- SmY2Ta3O12 (space group C2/c): r2SCAN (remark: without LO-TO splitting) highest optical phonon frequency at Γ 833 1/cm
- SrScPd (space group P4/nmm): r2SCAN formation energy -0.54 eV/atom
- Aurivillius-phase SrBi2Ta2O9 (space group Cmc2_1), Ta 4f, reference: tantalum, in space group 229: r2SCAN BE relative to the VBM 23.49 eV, ΔBE 1.89 eV, initial-state CLS 0.14 eV, final-state part of the XPS binding energy shift 1.75 eV
- BaPt2Ga4 (space group Immm): PBEsol+SOC Tc assuming an effective Coulomb repulsion μ* of 0.10 0.26 K, Tc assuming an effective Coulomb repulsion μ* of 0.16 0.00 K
- double perovskite Ca3WO6: r2SCAN+rVV10 self-trapped electron level depth 1.41 eV, energy gain on self-trapping of an excess electron 0.44 eV, self-trapping energy EST of an electron polaron on a metal or metalloid atom 0.44 eV
- Si3PH9 (space group P2_1/c): r2SCAN+rVV10 hole effective mass at 8° from the a axis 1.2 m_0, hole effective mass at 8 degrees from the direction perpendicular to the ab plane 3.0 m_0, b-axis hole mass mh,b 3.5 m_0
- ordered Sc1.5In0.5N (space group P6_3/mmc): linear response in r2SCAN electron-phonon coupling constant λ 0.28
- LaSiBO5 stillwellite (space group P3_1): r2SCAN mass per unit volume 4.64 g/cm³, E_compound − E_competing phases -26 meV/atom, atomisation energy per atom 6.87 eV/atom
- TiGeO4 (space group Cmmm): r2SCAN 1D u_rms(Ti) at 0 K 0.039 Å, 1D u_rms(Ge) at 0 K 0.033 Å, 1D u_rms(O) at 0 K 0.051 Å
- ZnGa3Si4 (space group Imm2): PET-OMAD-S (machine-learned potential) lowest optical phonon frequency at Γ (imaginary shown as negative) 21.66 1/cm
- C7H6ClNS (space group P-1): r2SCAN+rVV10 calculated hydrostatic deformation potential of the lowest direct gap (dE/d ln V) 2.10 eV, bulk modulus of elasticity 12.4 GPa
- Zn2MnWN4 (space group I-42m): HSE06 calculated Eg^dir 2.81 eV, calculated fundamental gap including spin–orbit effects 2.33 eV
- Ti4GaPb (space group P-6m2): PBEsol (remark: without LO-TO splitting) highest optical phonon frequency at Γ 303 1/cm
- NaTl-type LiZn (space group Fd-3m): r2SCAN ratio of absorption cross-section to particle volume for a small sphere suspended in water at wavelengths of 400 to 700 nm 51 μm²/μm³, ratio of absorption cross-section to particle volume for a small sphere suspended in water at wavelengths of 700 to 1350 nm 1.0 μm²/μm³
- LuCoIrGe2 (space group I-4m2): rev-vdW-DF2 density of electronic states g(E) within roughly 0.2 eV on either side of the Fermi level 0.435 states/eV per atom
- ordered CdS0.25Te0.75 (space group Amm2): r2SCAN formation energy -0.60 eV/atom
- BaAu2GeSe2S2 (space group C2): r2SCAN+rVV10 C44 12.0 GPa, C55 21.9 GPa, C66 12.0 GPa, C15 -8.0 GPa, C25 -4.8 GPa, C35 -10.6 GPa
- K2CuNiO4 (space group Fdd2): r2SCAN+U calculated Eg^dir 1.32 eV
- Sr6CaZr(BO3)6 (space group R-3), neutral B-site vacancy, B-rich: r2SCAN ΔEf without atomic relaxation 10.85 eV, ΔM_net 1 μB
- Zn3Ru (space group P63/mmc): r2SCAN volume 13.4 Å³ per atom; vs experiment: Zn3Ru (I4/mmm): volume 13.80 Å³/atom (293 K, diffraction)
- NiRuIr6 (space group P4/mmm): r2SCAN Ni-projected spin moment magnitude from a calculation with spin-orbit coupling 0.54 μB
- Sr2MgBiP (space group Cmc21): r2SCAN+rVV10 C11 88.8 GPa, C12 29.1 GPa, C13 19.7 GPa, C22 70.8 GPa, C23 21.3 GPa, C33 61.3 GPa
- Sc2Ag2C (11-20) (space group R-3m), thickness t = 9.7 Å: PBEsol specific surface energy 1.39 J/m^2
- Ga4Al3P4As3 (space group Imm2): r2SCAN cell length a 3.930 Å, cell length b 3.930 Å, c lattice constant 38.81 Å
- AlSnSbO6 (space group P-31c), Al on the Sn site: HSE06 (remark: further charges may be stable) trap level Et − Ev (0/−) 0.99 eV, trap depth Ec − Et (0/−) 2.58 eV
- Ag7Ni2 (space group I4/mmm): EAM (force field) Voigt–Reuss–Hill shear modulus 35.25 GPa, VRH Young's modulus 95.53 GPa, C11 173.0 GPa, C12 65.10 GPa, C13 96.89 GPa, C33 127.5 GPa
- Ra2GdPaO6 (space group Fm-3m): r2SCAN Bader volume averaged over Ra sites 27.9 Å3, Bader volume averaged over Gd sites 14.1 Å3, Bader volume averaged over Pa sites 15.2 Å3, Bader volume averaged over O sites 15.4 Å3
- ordered Mg0.2Cd0.8O (space group I4/m), +2% equibiaxial strain in (100), other strain components zero: PBEsol (remark: doubtful: two programs disagree under PBEsol) strain energy Es 9.321 meV/atom
- BaSrGe (space group P4/nmm): r2SCAN+SOC spin splitting of the valence band 0.00 meV, coefficient α of the SOC-induced valence-band spin splitting 0.00 eV Å, spin-orbit-induced spin splitting in the conduction band 0.00 meV, conduction-band spin-splitting coefficient α 0.00 eV Å
- MgAu5As (space group P4/mmm): HSE06 calculated bandgap energy 0.00 eV
- tetragonal Pb2ZrTiO6 (110) [perovskite (100)] contacted by tetragonal BaNb4O6 (001): r2SCAN+rVV10 with HSE06 band edges (remark: this method failed a lab check: a barrier's change between two metals on one substrate) p-SBH 2.65 eV
- Y4BiSb3 (space group P6_3/mmc): r2SCAN volume 30.5 Å³ per atom